Calculated properties

Formula, Symmetry, Case, Theory, Remark, Result, experiment
strontium indium oxide (SrIn2O4), No. 62, V_Sr defect, r2SCAN with HSE06 band edges, further charges may be stable, number of unpaired electrons (q = +3) 1; number of unpaired electrons (q = +2) 0.00; number of unpaired electrons (q = 0) 0.00; number of unpaired electrons (q = -1) 1; number of unpaired electrons (q = -2) 0.00, -
Ga(SeH)Se, No. 33, -, r2SCAN shifted to the HSE06 gap, -, photon energy at which the direct absorption coefficient reaches 1 μm⁻¹ 2.87 eV; calculated E_onset − Eg 0.08 eV; photon energy at which the direct absorption coefficient reaches 10 μm⁻¹ 3.50 eV; α_dir(589 nm) 0.00 per μm; theoretical maximum power conversion efficiency of a 0.5 μm thick solar cell from direct absorption 6.0 %, -
Mg3Pd2In2, R-3m, -, r²SCAN, -, elastic stiffness constant C11 146 GPa; elastic stiffness constant C12 102 GPa; elastic stiffness constant C13 30.5 GPa; elastic stiffness constant C33 106 GPa; elastic stiffness constant C44 25.1 GPa; elastic stiffness constant C14 0.3 GPa, -
GaAs(110) covered by CsHgF3(110), -, -, r2SCAN+rVV10, -, work of separation per unit area 1.22 J/m2; shortest interatomic distance across the interface 1.85 Å; interfacial dipole -0.0262 eV, -
cubic Hf3N4, I-43d, "C on N's site, in equilibrium with the phases into which the crystal would decompose", r2SCAN with HSE06 band edges, -, formation energy with the Fermi level at midgap 3.83 eV, -
Eu2H3Br, P-3m1, -, r²SCAN, -, mean on-site force constant Φii of Eu 92 N/m; mean on-site force constant Φii of H 44 N/m; mean on-site force constant Φii of Br 47 N/m, -
Na2CdZn3AlGaS8, P1, -, GGA-PBEsol, -, mean atomic volume 22 Å³/atom, -
MgSc2Pt2, Immm, -, AM05, -, "near-Fermi-level density of states (DOS, window half-width ≈ 0.2 eV) 0.729 states/eV per atom", -
amorphous Al62Si38 oxynitride with 43% N, -, -, r2SCAN+rVV10, a learned potential made the glass, "vibrational specific heat (harmonic, T = 100 K) 0.209 kJ/(kg K); vibrational specific heat (harmonic, T = 150 K) 0.373 kJ/(kg K); vibrational specific heat (harmonic, T = 200 K) 0.520 kJ/(kg K); vibrational specific heat (harmonic, T = 250 K) 0.645 kJ/(kg K); vibrational specific heat (harmonic, T = 300 K) 0.748 kJ/(kg K); vibrational specific heat (harmonic, T = 400 K) 0.896 kJ/(kg K)", -
manganese selenophosphate (MnPSe3), No. 148, -, r2SCAN+rVV10, -, calculated direct gap Eg^dir 1.65 eV, optical gap 2.5 eV
RuAsTe, No. 14, (100) surface, r2SCAN+rVV10, -, VBM depth below vacuum 5.2 eV, -
Ir(111)/Zn2PN3(100) contact, -, -, r2SCAN+rVV10 with HSE06 band edges, this method failed a lab check: a barrier's change between two metals on one substrate, n-type barrier height 2.32 eV; p-type barrier height 1.90 eV, -
Al7C3N3, No. 186, -, r²SCAN, -, mean atomic volume Vat (T = 300 K) 11.20 Å³/atom; theoretical density at a temperature of 300 K 3.04 g cm⁻³; static-lattice bulk modulus 181 GPa; bulk modulus K at T = 0 K 176 GPa, "volume 10.99 Å³/atom (diffraction), density 3.046 g/cm³"
a-Al2HfO5, -, "Sn_Al defect, site average", r²SCAN, the same calculation in HSE06 failed its lab check; a learned potential made the glass, ε(1+/0) − Ev 3.20 eV; ε(0/1-) − Ev 2.10 eV; ε(1+/1-) − Ev 2.65 eV, -
Fe3PtAl4, No. 123, -, r²SCAN, -, total spin mag. moment incl. SO coupling 2.80 μB per formula unit, -
SrMnAsF, No. 129, -, r²SCAN, -, maximum phonon frequency 369 cm-1; highest LO phonon frequency at Γ 364 cm-1; first moment of the normalized phonon density of states 177 cm-1; Debye characteristic temperature from the first moment of the phonon spectrum 339 K; maximum phonon gap width Δω_max 0 cm-1; E_ZPE 32.8 meV/atom, -
InGaZnO4, P2/m, "Ga on Zn's site next to a vacancy of In, an ordered alloy", HSE, Ga_Zn–v_In(+2) can rearrange into a lower defect; the host may rearrange around Ga_Zn–v_In(+2); a lower state of Ga_Zn–v_In(+2) may be missing; Ga_Zn–v_In can rearrange into a lower defect; shallow levels aren't counted, maximum stable charge 2 e, -
La2Ru4ZnGe3, P-4m2, -, MACE-MPA-0 (machine-learned potential), without LO-TO splitting, highest Γ-point phonon frequency 230 cm-1, -
LaGdGa2Al6, No. 38, -, HSE, -, calculated band gap Eg 0.0 eV, -
BaSrY4O8, Pmc21, -, "HSE06, of the electrons alone, at long wavelengths", -, birefringence Δn 0.034; RI 1.934, -
CuSeS, No. 31, -, r²SCAN, -, "plasma energy 4.79 eV; root-mean-square Fermi velocity 5.94 ×10⁵ m/s; figure of merit ρ0λ 13.1 ×10⁻¹⁶ Ω m²; minimum unscreened plasma frequency 3.99 eV; ωp,max 5.49 eV; resistivity scaling figure of merit ρλ for the best axis 10.3 ×10⁻¹⁶ Ω m²", -
Ti3MnPt12, P4/mmm, -, r²SCAN, -, g(EF) 0.49 per eV per atom, -
MgPt5Si, No. 123, -, r²SCAN, -, calculated E_gap with SO coupling 0.00 eV, -
wurtzite beryllium monoxide, No. 186, -, r²SCAN, -, hole Fröhlich mass 2.3 m_0; electron Fröhlich mass 0.61 m_0, -
Cs3RbAg2P2, No. 6, -, GGA-PBEsol, -, formation enthalpy -0.3 eV per atom, -
Cd4SeS3, No. 38, -, GGA-PBEsol, -, "highest phonon frequency at q = 0 for the cell used in the calculation 299.2 cm-1; E_mix (ref. CdS and CdSe, both P42/mnm) 4.582 meV/atom", -
YCo3O6, No. 15, -, r²SCAN, -, theoretical density 5.60 g cm⁻³; energy relative to the most stable decomposition products 5 meV/atom; cohesive energy per atom 5.50 eV per atom, -
CoZr6Br15, No. 229, -, r2SCAN+rVV10, -, splitting of the top two valence bands 0.00 eV, -
La4N2O3, No. 12, "(010) surface, 5.5 Å thick layer", r2SCAN+rVV10, -, VBM depth below vacuum 2.9 eV, -
ZrZnIn, No. 194, -, r²SCAN, -, dNN(Zn–In) 2.62 Å; dNN(Zr–Zn) 3.09 Å, -
Cr2NiPt9, P4/mmm, -, r²SCAN, -, net magnetic moment μ 0.0 μB per atom, -
Tb6Er2YSc3, No. 12, "V_Y^{0} defect, Y-rich growth conditions", r²SCAN, "Another defect let the crystal relax to a form that is 16 meV per atom lower, so the crystal is unstable at 0 K, and these numbers are for the undistorted form", unrelaxed defect formation energy 1.70 eV; net magnetic moment change without the 4f contribution -0.7 μB, -